Simulation summary

HfMnCa2O6 in P2_1/c, #14 was studied in HSE06, where its calculated band gap equals 3.7 eV.

Hg8S6TeSe in Pm, #6 was studied in HSE06, where its calculated band gap equals 0.2 eV.

GaAl5N5P in R3, #146 was studied in B1WC, where its calculated band gap equals 3.4 eV.

Within HSE06, NiHgCl5 in C2/c, #15 is found to have a calculated band gap of 1.3 eV.

The (110) surface of Hf2RuRh in Fm-3m (9.1 Å film) was studied in r2SCAN, where its calculated band gap equals 0.0 eV.

AcKTe2 in R-3m, #166 was studied in HSE06, where its calculated band gap equals 2.5 eV.

Experiment gives GeS (orthorhombic layered, Pnma) a band gap of 1.69 eV (80 K, optical absorption). Within HSE06, GeS in P42/mnm is found to have a calculated band gap of 0.4 eV.

Experimentally, CuAl2 (CuAl2 type, I4/mcm) has a band gap of 0 eV (a metal, no gap). Within HSE12s, fluorite-type copper dialuminide in Fm-3m, #225 is found to have a calculated band gap of 0.0 eV.